Calculated properties

CuPd2In (Fm-3m), on the lattice of HfPd2In | PBEsol (remark: without LO-TO splitting) | highest phonon wavenumber at q = 0 (without LO–TO splitting) 136 1/cm
Zn2SSe (P-4m2), +0.8% biaxial strain in the (001) plane | PBEsol (remark: without LO-TO splitting) | highest phonon wavenumber at q = 0 (without LO–TO splitting) 310 1/cm
orthorhombic TiCdCu2Se2Te2 (Fmm2) | PET-MAD-S 1.6 (machine-learned potential) (remark: without LO-TO splitting) | highest phonon wavenumber at q = 0 (without LO–TO splitting) 303 1/cm
trigonal SnCaTeO6 (P312) | PBEsol (remark: without LO-TO splitting) | highest phonon wavenumber at q = 0 (without LO–TO splitting) 661 1/cm
tetragonal TiZr2Ge2 (P4/mbm) | PET-MAD-S 1.6 (machine-learned potential) (remark: without LO-TO splitting) | highest phonon wavenumber at q = 0 (without LO–TO splitting) 251 1/cm
double perovskite barium manganese tungstate | r2SCAN (remark: not the ground state; without LO-TO splitting) | highest phonon wavenumber at q = 0 (without LO–TO splitting) 806 1/cm [experimental value: highest zone-centre phonon = 810 cm⁻¹ (powder, Raman)]
monoclinic SrAs2S4 (Cc) | r²SCAN+rVV10 (remark: has imaginary modes; without LO-TO splitting) | highest phonon wavenumber at q = 0 (without LO–TO splitting) 400 1/cm
monoclinic Nb2TaSi3Ge3 (C2) | SevenNet-l3i5 (machine-learned potential) (remark: without LO-TO splitting) | highest phonon wavenumber at q = 0 (without LO–TO splitting) 358 1/cm
Ca2AuBi (Fm-3m), -2.25% biaxial strain in the (001) plane | HSE06 (remark: without LO-TO splitting) | highest phonon wavenumber at q = 0 (without LO–TO splitting) 186 1/cm
orthorhombic TaY2As3O (Immm) | PBEsol (remark: without LO-TO splitting) | highest phonon wavenumber at q = 0 (without LO–TO splitting) 536 1/cm
monoclinic GaSrLiN2 (C2/m) | r2SCAN (remark: without LO-TO splitting) | highest phonon wavenumber at q = 0 (without LO–TO splitting) 730 1/cm
orthorhombic Ba5TeSe4 (Immm) | r²SCAN+rVV10 (remark: without LO-TO splitting) | highest phonon wavenumber at q = 0 (without LO–TO splitting) 151 1/cm
hexagonal trilithium phosphide, under 9 GPa | PBEsol (remark: without LO-TO splitting) | highest phonon wavenumber at q = 0 (without LO–TO splitting) 583 1/cm
cubic Co16Hf6Si7 (Fm-3m) | r2SCAN (remark: without LO-TO splitting) | highest phonon wavenumber at q = 0 (without LO–TO splitting) 456 1/cm
monoclinic Sn2TiSe6 (C2/m) | r²SCAN+rVV10 (remark: without LO-TO splitting) | highest phonon wavenumber at q = 0 (without LO–TO splitting) 270 1/cm
tetragonal HfTiO4 (hafnium titanate) (I41/amd) | PET-OMAD-S (machine-learned potential) (remark: without LO-TO splitting) | highest phonon wavenumber at q = 0 (without LO–TO splitting) 907 1/cm